Computed values

Calculations on RbCaPO4 (P21/m) with r2SCAN shifted to the HSE06 gap yield a long-wavelength refractive index of 1.58, a high-frequency relative permittivity of 2.51, a refractive index n (λ = 589 nm) of 1.60, an optical anisotropy Δn in the long-wavelength limit of 0.023, a birefringence at a wavelength of 589 nm of 0.024 and a constringence of 72.
With GW (G₀W₀@r2SCAN), we obtain for antipolar orthorhombic zirconia a calculated smallest direct gap of 5.87 eV, a quasiparticle weight at the valence band maximum of 0.76, a QP weight at the CBM of 0.81, a calculated SOC-corrected band gap of 5.71 eV and a calculated lowest direct energy gap with spin–orbit effects of 5.87 eV. In experiments on ZrO2 (monoclinic, P21/c), the smallest direct gap is 5.3 eV (electron energy loss spectroscopy). In experiments on ZrO2 (phase not stated), the band gap is 5.8 eV (indirect).
With r2SCAN+U+rVV10, we obtain for saltonseaite (K₃NaMnCl₆) a single-axis rms displacement u_rms (K, 0 K) of 0.065 angstrom, a single-axis rms displacement u_rms (Na, 0 K) of 0.075 angstrom, a single-axis rms displacement u_rms (Mn, 0 K) of 0.051 angstrom and a single-axis rms displacement u_rms (Cl, 0 K) of 0.063 angstrom.
With r2SCAN+rVV10, we obtain for C10H6Cd2Cl4CuN4O4 (C2/c) a mean atomic volume of 14.3 Å³ per atom.
With r2SCAN, we obtain for VCoRhGe (I-4m2) an E_form of -0.32 eV atom⁻¹.
Calculations on an Al substitutional on Hf next to a F substitutional on O in monoclinic hafnium oxide with r2SCAN yield a lowest calculated energy vs. the NN pair (charge 0, separation 4.87 Å) of 0.41 eV and a lowest calculated energy vs. the NN pair (charge 0, separation 4.98 Å) of 0.45 eV.
With r2SCAN+SOC, we obtain for AuCuF6 (R-3) (+1.5% shear strain between [0001] and [11-20]) a total energy per atom referenced to zero strain of 0.286 meV per atom and a tangential stress of 0.435 GPa.
With r2SCAN, we obtain for TiPt₂Ni (I4/mmm, tetragonal) a mean atomic volume of 14.0 Å³ per atom.
With r2SCAN+SOC, we obtain for the (100) surface of LaTaGe (P4/nmm, tetragonal) (10.1 Å film) a calculated electronic band gap of 0.00 eV.
With r2SCAN with HSE06 band edges, we obtain for a Ge-on-Li antisite defect in lithium orthogermanate (Li₄GeO₄) (Cmcm, orthorhombic) (site 8e at 0.16 0 0) (remark: further charges may be stable) an unpaired-electron count n_unp at a net charge of +3 of 0.00, an unpaired-electron count n_unp at a net charge of +1 of 0.00, an unpaired-electron count n_unp at a net charge of 0 of 1 and an unpaired-electron count n_unp at a net charge of -1 of 0.00.
With WC, we obtain for HgAlInS₂Te₂ (C2, monoclinic) a mean atomic volume of 28.5 Å³ per atom.
With r2SCAN+rVV10, we obtain for BaCaBi₃ (Pnna, orthorhombic) an E_form of -0.85 eV atom⁻¹.
With r2SCAN+rVV10, we obtain for Ba₄OBr₆ (P6₃mc, hexagonal) an avg. Bader vol. (Ba) of 26.8 Å3, an avg. Bader vol. (O) of 17.0 Å3 and an avg. Bader vol. (Br) of 38.9 Å3.
Calculations on Cs₂InSb (Amm2, orthorhombic) with revTPSS yield an E_form of -0.32 eV atom⁻¹.
With r2SCAN+rVV10 with HSE06 band edges, we obtain for Cmcm SnSe(010) on Pnma LaYO3(001) a valence band lineup (SnSe measured from LaYO₃) of 2.83 eV and a conduction band lineup (SnSe measured from LaYO₃) of -3.03 eV.
With r2SCAN+U+rVV10, we obtain for NiTeO₄ (Imma, orthorhombic) a ΔE_hull of 119 meV per atom, a theoretical density of 5.21 g/cc and a ΔE_f with SOC of -1.090 eV atom⁻¹.